Calculated properties

Formula, Symmetry, Case, Functional, Remark, Result, experimental value
hcp ruthenium, -, -, r²SCAN, -, mass density 12.39 g/cc; avg. NN distance rNN 2.644 Å; unit-cell edge length a 2.709 Å; unit-cell parameter c 4.265 Å; closest interatomic contact involving ruthenium 2.644 Å, "density 12.3 g/cm³ (hcp, 300 K), a = 2.704, c = 4.278 Å (powder, X-ray diffraction)"
SmMoO4, C2/c, -, r2SCAN+U, -, electron band mass 1.20 m_e, -
SrZnOTe, P63mc, -, r²SCAN, -, electron effective mass in the ab plane 0.23 m_e; electron m* (∥ c) 0.25 m_e, -
PdCd, P4/mmm, -, r2SCAN+rVV10, -, computed bandgap 0.00 eV, -
BaCdS₂O₈, R3̄, -, HSE06+BSE, -, exciton binding energy (lowest direct state) 0.915 eV; BSE refractive index at 589 nm 1.759, -
amorphous W₅₁Hf₃₉Ni₁₀ alloy, -, -, r²SCAN, a learned potential made the glass; some cells are partly ordered, resistivity ρ at 300 K (Kubo-Greenwood) 161 micro-ohm cm, -
GdMoO₄F, P2₁/c, -, r2SCAN+U, without scattering by spins, "κph,a (300 K, r2SCAN+U BTE) 2.10 W/(m·K); r2SCAN+U phonon thermal conductivity in the b direction at 300 K from the Boltzmann transport equation 1.86 W/(m·K); κL along c at 300 K (r2SCAN+U, phonon BTE) 2.45 W/(m·K); largest principal value of the r2SCAN+U BTE lattice thermal conductivity tensor at 300 K 2.45 W/(m·K); average κL at 300 K without isotope scattering (r2SCAN+U, phonon BTE) 2.12 W/(m·K)", -
SrZrPd₂Sb₂, P3̄m1, -, r²SCAN, -, DOS at the Fermi level (SOC included) 0.48 per eV per atom, -
Sc₃RuAg₂, P4/mmm, -, PET-OMAD-S (machine-learned potential), -, minimum optical phonon frequency ω_min at the Γ point (imaginary modes negative) 78.20 cm-1, -
C₁₀H₁₀N₂O₂, P2₁/c, -, r2SCAN+rVV10, -, occupation n_2p per N atom 3.2; N 2p-band center vs. VBM (occupied states) -4.84 eV, -
K₂TiSi₃O₉, R3, -, r²SCAN, signs depend on the cell's orientation, NLO coefficient d11 1.62 pm/V; NLO coefficient d33 -0.61 pm/V; NLO coefficient d31 0.45 pm/V; NLO coefficient d22 0.15 pm/V, -
thorium oxysulfide, P4/nmm, -, HSE06 + SOC, -, thermoelectric power of the undoped crystal at 900 K -316 μV K⁻¹, -
Y₂Cu₂GeSi, P6̄m2, -, r²SCAN, -, mean atomic volume 18.9 Å3/atom, -
P63/mmc Ti2AlC(0001) on I4/mcm SrS2(100), -, -, r2SCAN+rVV10, this method failed a lab check: work of separation, work of separation per unit area 1.70 J/m², -
BaCaNiF₆, P3̄1c, -, HSE06, -, computed bandgap 6.59 eV, -
CrTa₂O₅N, Pmn2₁, -, r2SCAN+U, -, G-modulus 114 GPa; E-modulus 296 GPa; Poisson's ratio 0.29; mass density 8.35 g/cc; K 236 GPa; universal elastic anisotropy index 1.5, -
CaLaIr, I4mm, -, PBEsol, -, ρλ along the c-axis 63.16 10⁻¹⁶ Ω m²; Poisson's ratio from the Hill-averaged bulk and shear moduli 0.305; polycrystalline longitudinal sound velocity 2.951 km s⁻¹; aggregate shear-wave velocity VS 1.564 km s⁻¹; θD from elastic constants 172.1 K, -
Ni₂Ge (101) [Pnma]/Bi₂O₂Se (103) [I4/mmm] interface, -, -, r2SCAN+rVV10, this method failed a lab check: work of separation, work of separation per unit area 1.43 J/m², -
Sc₃Ru₂Ir, P4/mmm, -, TM, -, DOS within ~0.4 eV of EF 0.694 states/eV per atom, -
MnIrO4, Pnc2, -, r2SCAN+U, -, formation enthalpy -1.38 eV per atom, -
DyCoSi2, Cmcm, "(131) surface, no spin", r²SCAN, -, E_vac − EF 4.08 eV, -
Li₅SbSe₄, Immm, -, r²SCAN, -, occupation n_5s per Sb atom 1.9; Sb 5s-band center vs. VBM (occupied states) -8.23 eV; occupation n_5p per Sb atom 2.4; occupation n_4p per Se atom 5.1; Se 4p-band center vs. VBM (occupied states) -2.46 eV, -
Ti4InN2S, P-6m2, +1.2% biaxial strain in the (11-20) plane, HSEsol, -, computed bandgap 0.00 eV, -
Rb₂PmDySe₄, P2/m, -, r2SCAN+rVV10, -, "a-axis hole mass mh,a 0.52 m_e; hole effective mass along [010] 0.52 m_e; out-of-plane hole effective mass (⊥ ab) 3.2 m_e", -